Simulation summary

formula  symmetry  case  functional  remark  result  observed
EuMg2H6  P4/mmm  -  DFT-r2SCAN  -  imaginary part of the interband dielectric function at 3 eV 1.2; imaginary part of the interband dielectric function at 5 eV 1.3  -
cesium barium arsenide CsBaAs  F-43m  -  DFT-HSE06  -  calculated minimum direct band gap 1.63 eV  -
europium copper phosphide Eu2Cu6P5  I4/mmm  -  DFT-r2SCAN  -  bulk modulus B_0 106 GPa  -
Cs3AuSe2  R-3c  -  r2SCAN+rVV10  -  Bader volume averaged over Cs sites 41.8 Å3; Bader volume averaged over Au sites 37.2 Å3; Bader volume averaged over Se sites 43.2 Å3  -
CaAs2  Cmcm  -  DFT-r2SCAN  -  CIELAB lightness 79; CIELAB a* 0.00; yellowness (b*) 15; CIE 1976 a,b chroma 15  -
ScMgRhIn3  Pmma  -  DFT-r2SCAN  -  electric field gradient (EFG) V_zz at scandium nuclei -3.10 ×10²¹ V/m²; quadrupole asymmetry parameter for scandium 0.65; magnitude of the Sc quadrupole coupling constant 16.5 MHz; Sc NQR frequency ν_NQR (highest line) 3.37 MHz; electric field gradient (EFG) V_zz at magnesium nuclei -3.10 ×10²¹ V/m²; quadrupole asymmetry parameter for magnesium 0.09  -
Ag2Ga2Te3Se  C2  at 300 K  r2SCAN+rVV10  -  κ_lat 1.0 W m-1 K-1; k_L (no isotope scattering) 1.1 W m-1 K-1; κ_ph with boundary scattering for 100 nm grains 0.77 W m-1 K-1; phonon thermal diffusivity D_ph 0.76 mm²/s; volumetric heat capacity at constant volume 1.39 MJ/(m³ K); heat-capacity-weighted anharmonic phonon linewidth as a percentage of frequency 4.0  -
Cu3Au(111) on SnO2(101) (rutile structure)  -  -  r2SCAN+rVV10  -  equilibrium interfacial distance d_0 1.68 Å  -
colinowensite (Chinese purple)  -  at 600 K  DFT-r2SCAN  -  median velocity of phonons carrying heat along the worst-conducting direction 1.7 km s⁻¹; median phonon lifetime (heat-carrying modes, minimum-κ direction) 2.0 ps  -
NbS4  C2/c  -  r2SCAN + spin-orbit coupling  -  spin splitting of the valence band 0.00 meV; valence-band spin-splitting constant 0.00 eV Å; energy separation of the spin-split conduction bands 0.00 meV; spin-splitting coefficient α_CB 0.00 eV Å  -
potassium ammonozincate  P2_1/c  -  DFT-r2SCAN  -  E_hull 0.0 meV/atom; atomization energy per atom 3.14 eV per atom; volumetric mass density 2.13 g/cm^3  K2Zn(NH2)4 (P-1): density = 1.98 g/cm³ (single crystal, measured density)
Magnéli phase Ti7O13  -  -  r2SCAN+U  -  mass-specific isochoric heat capacity at 298 K 0.685 J g⁻¹ K⁻¹  -
Ag2CuAsO4  I-4  -  revPBE0  -  V/N 14.8 A^3/atom  -
GaAsP (P fraction 0.125)–GaPSb (Sb fraction 0.375) heterointerface, strained to GaAs (001)  -  -  HSE06 + spin-orbit coupling  -  electron barrier from the first layer into the second layer 0.283 eV; hole barrier from the first layer into the second layer -0.301 eV; calculated bandgap of the first layer 1.401 eV; calculated bandgap of the second layer 1.383 eV  -
stack of two NiGa2S4 monolayers  -  -  r2SCAN+rVV10  this method failed a lab check: work of separation  separation work 0.264 J/m2  -
calcium iron platinum germanide Ca2FePt3Ge4  P-4m2  -  DFT-r2SCAN  -  V/N 18.5 A^3/atom  -
Y4SiN3  P6_3/mmc  -  DFT-r2SCAN  -  average Bader charge of Y 1.84 e; average Bader charge of Si -1.39 e; average Bader charge of N -1.99 e  -
baddeleyite-type hafnium(IV) oxide  -  zirconium substituting for hafnium paired with the hafnium vacancy (Zr(Hf)–V(Hf))  DFT-HSE06  the host may rearrange around Zr_Hf–v_Hf(+1); a lower state of Zr_Hf–v_Hf(+1) may be missing; the host may rearrange around Zr_Hf–v_Hf(0)  E(0/+) - E_VBM 0.74 eV; E_CBM - E(0/+) 4.95 eV  -
thallium iron tin fluoride Tl2FeSnF6  Pmmn  -  r2SCAN+U  -  average Bader charge of Tl 0.85 e; average Bader charge of Fe 1.60 e; average Bader charge of Sn 1.59 e; average Bader charge of F -0.82 e  -
Ho3ONSe2  C2/m  (112) surface  DFT-r2SCAN  -  surface energy γ 0.75 J/m2  -
Sr8Al intermetallic  I4/mmm  -  DFT-r2SCAN  -  electric field gradient (EFG) V_zz at aluminum nuclei -1.27 ×10²¹ V/m²; quadrupole asymmetry parameter for aluminum 0.00; magnitude of the Al quadrupole coupling constant 4.51 MHz; Al NQR frequency ν_NQR (highest line) 1.35 MHz  -
Y3Pd2Au3 intermetallic  P4/mmm  -  DFT-r2SCAN  -  volumetric mass density 10.76 g/cm^3; atomization energy per atom 4.75 eV per atom; density of states at the Fermi level 0.43 per eV per atom  -
C10H10Cl4N2Pt  C2/m  -  mBEEF  doubtful: it includes the strain energy of another functional's geometry  E_f -0.22 eV per atom  -
WFe2P12  Pbcn  -  DFT-r2SCAN  -  nearest-neighbour bond length d(Fe–P) 2.15 Å; NN P–P separation 2.23 Å; nearest-neighbour bond length d(W–P) 2.48 Å  -
rubidium mercury fluoride RbHg2F5  Cmcm  -  r2SCAN + spin-orbit coupling  -  spin splitting of the valence band 0.00 meV; valence-band spin-splitting constant 0.00 eV Å; energy separation of the spin-split conduction bands 0.00 meV; spin-splitting coefficient α_CB 0.00 eV Å  -
La2Ag3Zn4Ga  P-4m2  -  DFT-r2SCAN  -  bulk modulus B_0 76 GPa  -
YScB4  P6/mmm  (10-13) surface  DFT-r2SCAN  -  electron work function 3.07 eV  -
lanthanum palladium silicide LaPdSi2  Cmcm  +0.75% biaxial strain in the (001) plane  DFT-r2SCAN  -  maximum distance from Si to its first-shell neighbors 2.489 Å; perpendicular strain ε_⊥ along the (001) normal -0.658 %  -
zinc gallium aluminum oxide ZnGaAlO4  Imma  -  DFT-r2SCAN  -  E_f -2.45 eV per atom  -
Fe2TiO5  Cmcm  -  r2SCAN+U  -  V/N 11.5 A^3/atom  volume = 11.32 Å³/atom (diffraction)
strontium zirconium oxide Sr2ZrO4  Pbam  zirconium interstitial (Zr(i)), in the growth that favours it most  r2SCAN with HSE06 band edges  further charges may be stable  defect formation energy at the valence band maximum (q = +3) -6.84 eV; defect formation energy at the valence band maximum (q = +2) -3.78 eV; defect formation energy at the valence band maximum (q = +1) 0.11 eV; defect formation energy at the valence band maximum (q = 0) 4.38 eV  -
titanium manganese carbide Ti3MnC4  Cmmm  -  DFT-r2SCAN  -  modulus of rigidity 199 GPa; Young's modulus 474 GPa  -